First-principles data

compound & symmetry & system & functional & computed band-gap energy [eV] & expt. \\
\hline
Rb$_2$NaMoOF$_5$ & Fmm2 & - & HSE06 & 2.16 & - \\
BaCd$_2$BiSb & P3m1 & - & HSE06 & 0.15 & - \\
dibarium ferrite & P1 & - & HSE06 & 3.07 & - \\
Rh$_8$CuAu & P4/m & - & HSE06 & 0.00 & - \\
Tl3Bi2ScS6 & C2/m & - & r2SCAN+rVV10 & 1.05 & - \\
CsYTe$_3$O$_8$ & R$\bar{3}$ & structure from r2SCAN relaxation & r2SCAN with its own U and V & 3.86 & - \\
BiInAsP & R3m & SL with (m, n) = (1, 1) & HSE06 & 0.00 & - \\
RbNpVBr$_6$ & P$\bar{3}$1c & - & r2SCAN+U & 2.69 & - \\
Ca$_2$TeF$_2$ & P$\bar{3}$m1 & - & HSE06 & 2.42 & - \\
AlScIn$_2$N$_4$ & I4/mmm & P = 8 GPa & DSH+SOC & 2.58 & - \\
SrYAuSe$_3$ & C2/m & - & r2SCAN+rVV10 & 0.10 & - \\
CuCd$_2$(AsO$_4$)$_2$ & P$\bar{1}$ & - & HSE06 & 3.63 & - \\
Sn$_4$GeTe$_4$Se & R3m & - & HSE06+D3 & 0.27 & - \\
Li$_2$MgNb$_4$Ru$_4$Ge$_4$ & P$\bar{4}$2m & - & HSE06 & 0.94 & - \\
ScTa$_2$B$_6$ & P6/mmm & - & r2SCAN & 0.00 & - \\
InAl5As3Bi3 & P3m1 & on the lattice of InAl5As3Sb3 & r2SCAN-L & 0.00 & - \\
CdClI & Cm & Cm ordered phase, 50% dissimilar pairs & HSE06+D3 & 3.07 & - \\
Ga4Sn2TeS & I-4 & - & WC & 0.00 & - \\
LaCr3As3 & P1 & - & r2SCAN+rVV10 & 0.00 & - \\
4H-carborundum & - & (10$\bar{1}$0) biaxial strain, ε = +0.5% & rSCAN & 2.55 & unstrained SiC (4H, P63mc): band gap 3.27 eV (indirect, exciton gap) \\
Na$_2$C$_6$O$_4$Br$_2$·4H$_2$O & P$\bar{1}$ & - & HSE06 & 2.34 & - \\
magnesium hydroxide fluoride & Pnma & - & GW (G0W0@r2SCAN) & 9.24 & - \\
Sn4S3Se & Pmmm & - & PBEsol & 0.00 & SnS0.75Se0.25 (alloy, orthorhombic, Pnma): smallest direct gap 1.2 eV (film, UV-Vis transmission) \\
PaBe$_{13}$ & Fm$\bar{3}$c & - & r2SCAN & 0.00 & - \\